- TlCmS2 in R-3m: r2SCAN+rVV10 abs(ms) on Cm (SOC) 6.51 μ_B
- AlGdO₃ perovskite in Pnma: DFT (r2SCAN) theoretical density 7.44 g cm⁻³, formation energy ΔEcp relative to the most competing phases -19 meV/atom, cohesive energy per atom 6.81 eV per atom [measured: density 7.44 g/cm³ (perovskite, from unit-cell volume)]
- cubic GaAs(110) with an orthorhombic SnS(100) overlayer: r2SCAN+rVV10 work per unit area to separate the interface into two free surfaces 0.340 J m-2, shortest nearest-neighbour distance across the interface 3.28 Å, interface dipole potential step ΔV -0.327 eV
- Ni2V2O7 in P21/c, neutral Ni vacancy, site 4e at 0.3 0.11 0.18, Ni-rich: r2SCAN+U ΔM_tot 0.0 μ_B
- BaPdTe in P-6m2: r2SCAN+rVV10 convex hull distance ΔE_hull 50 meV/atom, cohesive energy per atom 4.42 eV per atom, theoretical density 7.12 g cm⁻³, formation energy with SOC -1.350 eV per atom
- monolayer MoSTe stacked on monolayer MoSeTe: r2SCAN+rVV10 interface binding energy 17.56 meV/Å^2, interlayer distance 3.976 Å, potential step due to the interface dipole -0.01 eV
- Al₃GaAs₄ in P4̄3m, at 600 K: DFT (r2SCAN) median MFP of heat-carrying phonons 140 nm, median phonon group velocity (heat-carrying modes) 2.8 km/s, κ-weighted median phonon relaxation time 44 ps
- Cu₂CeTl₂S₄ in C2/m: DFT (r2SCAN) number of electrons in occupied 3d states per Cu atom 9.7, centroid of the occupied Cu 3d PDOS (E_VBM = 0) -2.13 eV, number of electrons in occupied 3p states per S atom 4.7, centroid of the occupied S 3p PDOS (E_VBM = 0) -3.04 eV
- MgLi₂GeO₄ in Pmn2₁: DFT (r2SCAN) minimum Ge–O interatomic distance 1.76 Å, minimum Li–O interatomic distance 1.94 Å, minimum Mg–O interatomic distance 1.97 Å
- Mn₂SrSb₂ in P3̄m1: r2SCAN+rVV10 B/G 1.69, longitudinal sound velocity vL 3.97 km/s, transverse sound velocity 2.28 km/s, mean sound velocity vm 2.53 km/s, Debye temperature TD 249 K, κL,min 0.52 W/(m·K) [measured: Debye temperature 242.5 K (trigonal CaAl2Si2-type, calorimetric, heat capacity)]
- Ga₃InPSb₃ in Pmm2: hybrid DFT (HSE06) calculated minimum direct band gap 0.536 eV
- WO₃ in P4̄2₁m, mobile electrons: r2SCAN+SOC maximum power factor divided by relaxation time at 300 K 13 ×10¹⁰ W/(m K² s), maximum power factor divided by relaxation time at 600 K 27 ×10¹⁰ W/(m K² s), maximum power factor divided by relaxation time at 900 K 41 ×10¹⁰ W/(m K² s)
- GaScSr₂S₅ in Cmc2₁, at 300 K: DFT (r2SCAN) phonon thermal conductivity (κph) 2.6 W/(m·K), isotopically pure κph 2.6 W/(m·K), lattice contribution to the thermal conductivity with 100 nm grains 1.9 W/(m·K), thermal diffusivity of the lattice 1.5 mm²/s, isochoric volumetric heat capacity 1.66 MJ/(m³ K), heat-capacity-weighted anharmonic linewidth-to-frequency ratio in percent 1.7
- beta-Er₂Si₂O₇: DFT (r2SCAN) hole effective mass along [101̄] 1.8 mₑ, effective hole mass 20° away from the [101] direction 5.6 mₑ, hole effective mass along the b axis 5.8 mₑ
- Sn₂HgMgAs₄ in I4̄, Sb replacing Sn, site 2d at 0 0.5 0.75, in the growth that favours it most: r2SCAN+rVV10 with HSE06 band edges formation energy ΔEf with the Fermi level at the center of the bandgap 0.46 eV
- NiCoLaAs₂ in P4/nmm: DFT (r2SCAN) magnetic moment on the lanthanum atom -0.03 μ_B, magnetic moment on the cobalt atom 1.11 μ_B